First-principles data

Q: What does SevenNet-0 (machine-learned potential) give for Rb<sub>2</sub>AgHoF<sub>6</sub> (space group P4/mcc)?
A: The V/N is 20 Å³/atom.

Task: estimate the r2SCAN meta-GGA result for VO<sub>2</sub> (space group Pbcn).
Answer: V/N 10 Å³/atom
When VO2 (P21/c) is measured, the volume is 9.84 Å³/atom (diffraction).

Q: What does r²SCAN+rVV10 give for Li(NH3)2Br (space group C2/c)?
A: The V/N is 11 Å³/atom.

Task: estimate the PET-MAD-S 1.6+D3(BJ) (machine-learned potential) result for SnS<sub>2</sub> (space group Fd-3m) (external pressure of 3 GPa).
Answer: V/N 22 Å³/atom

Q: What does r2SCAN meta-GGA give for Ba<sub>2</sub>PuOsO<sub>6</sub> (space group Fm-3m)?
A: The V/N is 15 Å³/atom.

Q: What does DFT-LDA give for Ca<sub>2</sub>Au<sub>3</sub>Ga (space group R-3m)?
A: The V/N is 20 Å³/atom.

Task: estimate the r²SCANh result for Bi2O3 (space group P-421c).
Answer: V/N 17 Å³/atom
Experimentally, it has a volume of 16.91 Å³/atom (diffraction).

Q: What does HSE06 hybrid DFT give for Na<sub>2</sub>SiS<sub>3</sub> (space group C2/m)?
A: The V/N is 23 Å³/atom.

Q: What does HSE06+D3(BJ) give for Zr<sub>3</sub>S<sub>4</sub>Te<sub>2</sub> (space group P3m1) (biaxially strained by -1% in the (0001) plane)?
A: The V/N is 23 Å³/atom.

Task: estimate the r²SCAN+D3(BJ) result for In<sub>3</sub>TeS<sub>2</sub> (space group C2/m).
Answer: V/N 30 Å³/atom

Task: estimate the r²SCAN+rVV10 result for Rb3LaBi2S6 (space group C2/m).
Answer: V/N 29 Å³/atom

Q: What does r2SCAN meta-GGA give for Rb<sub>2</sub>LiAlF<sub>6</sub> (space group Fm-3m)?
A: The V/N is 13 Å³/atom.

Task: estimate the r2SCAN meta-GGA result for V<sub>5</sub>CrFe<sub>4</sub> (space group P4/mmm) (remark: doubtful).
Answer: V/N 13 Å³/atom

Task: estimate the r2SCAN meta-GGA result for IrCu<sub>8</sub> (space group I4/mmm).
Answer: V/N 12 Å³/atom

Q: What does rVV10 give for hcp Ar (space group P6<sub>3</sub>/mmc) (remark: doubtful: two programs disagree under rVV10)?
A: The V/N is 35 Å³/atom.

Q: What does r2SCAN meta-GGA give for AgAl(SO<sub>4</sub>)<sub>2</sub> (space group C2/m)?
A: The V/N is 12 Å³/atom.